Computed values

In the lab, TiB2 (P6/mmm) shows a bulk modulus of 237 GPa. AlB2-type TiB₂ (P6/mmm) was studied in PBEsol, where its bulk modulus K equals 266 GPa.
In experiments on AlSb (zincblende, F-43m) at ambient pressure, the bulk modulus is 57 GPa (EDXD). cubic AlSb (at 2 GPa) was studied in PBEsol, where its bulk modulus K equals 62 GPa.
Within PBEsol, Li3AuO (Pm-3m) is found to have a bulk modulus K of 57 GPa.
YPtSb (F-43m) was studied in PET-OMAD-S (machine-learned potential), where its bulk modulus K equals 105 GPa.
ScCo₃BeB (scandium cobalt beryllium boride) (P6/mmm) was studied in r2SCAN, where its bulk modulus K equals 162 GPa.
Within PBEsol, TaNbSi (tantalum niobium silicide) (P3m1) is found to have a bulk modulus K of 171 GPa.
In experiments on ScB2 (P6/mmm), the bulk modulus is 196 GPa (powder, high-pressure X-ray diffraction). AlB2-type ScB₂ was studied in PBEsol, where its bulk modulus K equals 201 GPa.
Within PBEsol, TaRuNiAl intermetallic (P4mm) is found to have a bulk modulus K of 211 GPa.
Within PBEsol, YScAl₂N₄ (yttrium scandium aluminum nitride) (R3̄m) is found to have a bulk modulus K of 214 GPa.
Within r2SCAN, WH₂ (tungsten hydride) (Fm3̄m) is found to have a bulk modulus K of 248 GPa.
Ta₃NbC₄ (tantalum niobium carbide) (Cmmm) was studied in PBEsol, where its bulk modulus K equals 339 GPa.
HfNiGe (hafnium nickel germanide) (F4̄3m) was studied in PBEsol, where its bulk modulus K equals 160 GPa.
Within PBEsol, Hf₂NbC₂N (I4mm) is found to have a bulk modulus K of 286 GPa.
When PbTiO3 (P4mm) is measured, the bulk modulus is 81.56 GPa. Within PBE, cubic PbTiO3 (Pm-3m) is found to have a bulk modulus K of 173 GPa.
Within PBE, BeAlCrO₄ (beryllium aluminum chromium oxide) (C2/m) is found to have a bulk modulus K of 197 GPa.
cubic perovskite BaZrO₃ was studied in r2SCAN, where its bulk modulus K equals 163 GPa.
In the lab, NbP (I41md) shows a bulk modulus of 207 GPa (synchrotron XRD in a diamond anvil cell). NbP (niobium phosphide) (I4₁md) was studied in PET-OMAD-S (machine-learned potential), where its bulk modulus K equals 176 GPa.
Within PET-OMAD-S (machine-learned potential), β1-Ni₃Si is found to have a bulk modulus K of 239 GPa.
Within PBE, Ti2AlB6 (P6/mmm) is found to have a bulk modulus K of 225 GPa.
Within PBEsol, Zn₄TeS₃ (P4̄3m) is found to have a bulk modulus K of 69 GPa.
Within PBEsol, MgCdSe₂ (magnesium cadmium selenide) (P3m1) is found to have a bulk modulus K of 50 GPa.
Within r2SCAN+rVV10, RbK₃Pd₂C₄ (rubidium potassium palladium carbide) (P3m1) is found to have a bulk modulus K of 39 GPa.
TaW₂ intermetallic (I4/mmm) was studied in MACE-MPA-0 (machine-learned potential), where its bulk modulus K equals 326 GPa.
ScTiN₂ (scandium titanium nitride) (P4/mmm) was studied in PET-OMAD-S (machine-learned potential), where its bulk modulus K equals 232 GPa.
CaCd2Sb2 (P-3m1) was studied in PBEsol, where its bulk modulus K equals 45 GPa.
antifluorite Rb₂S (Fm3̄m) was studied in PET-OMAD-S (machine-learned potential), where its bulk modulus K equals 19 GPa.
In experiments on Cu2O (Pn-3m), the bulk modulus is 112 GPa (cuprite, simple cubic, quoted earlier experiment). cuprite Cu₂O was studied in PBEsol, where its bulk modulus K equals 130 GPa.
In experiments on HfC (Fm-3m), the bulk modulus is 242 GPa (B1 NaCl, 298 K). Within r2SCAN, B1 HfC is found to have a bulk modulus K of 246 GPa.
GaBP2 (P3m1) (+1% biaxial strain in the (0001) plane) was studied in PBEsol, where its bulk modulus K equals 105 GPa.
Within r2SCAN, LiYAs₂ (lithium yttrium arsenide) (P2₁/m) (no spin) is found to have a bulk modulus K of 68 GPa.
Experimentally, MgAg (Pm-3m) has a bulk modulus of 68.6 GPa (beta', single crystal, 77 K, from single-crystal elastic constants). Within PBEsol, B2 MgAg is found to have a bulk modulus K of 73 GPa.
Within SevenNet-l3i5 (machine-learned potential), GaAlSb₂ (gallium aluminum antimonide) (C222) (remark: doubtful: the cell is unstable against strain in DFT) is found to have a bulk modulus K of 52 GPa.